C6H14N2 (P2_1/c) (+1.5% isotropic strain within the (001) plane) was studied in HSE06+D3, where its average electron effective mass equals 1.32 m_e.

Within DFT (r2SCAN), AuRhSc2 (P4/mmm) is found to have a ratio of absorption cross-section to particle volume for a small sphere suspended in water at wavelengths of 400 to 700 nm of 25 μm²/μm³ and a ratio of absorption cross-section to particle volume for a small sphere suspended in water at wavelengths of 700 to 1350 nm of 7.3 μm²/μm³.

In experiments on unstrained Bi4Se3 (R-3m), the volume is 30.08 Å³/atom (diffraction). laitakarite (Bi4Se3) (uniaxial strain ε = -3% along [1-100]) was studied in r2SCAN+D3(BJ), where its V/N equals 30.5 Å³/atom.

Within DFT (r2SCAN), BiFeOTe2 (P1) is found to have a V/N of 23.2 Å³/atom.

Within DFT (LDA), GeLiRhTi (F-43m) (with the lattice vectors of LiHfRhGe) is found to have a Poisson's ratio νH in the Hill approximation of 0.268, a longitudinal acoustic velocity (polycrystalline average) of 5.363 km s⁻¹, a polycrystalline shear wave velocity of 3.021 km s⁻¹ and a ΘD (elastic) of 412.6 K.

Within DFT (r2SCAN), the MgRh4 (110) surface (I4/m) (outermost layer Mg, subsurface Rh and, on the other side, outermost layer Rh, subsurface Rh and Rh) is found to have a surface energy averaged over both terminations of 2.21 J/m2 and a tensile surface stress averaged over both faces and all in-plane directions of 2.1 N/m.

F7Sr2V (P2_1/c) was studied in r2SCAN+U, where its magnetic moment per atom equals 0.20 μB per atom.

C17H13BF2N2O (P-1) was studied in r2SCAN+rVV10, where its ΔE(VB1–VB2) equals 0.09 eV.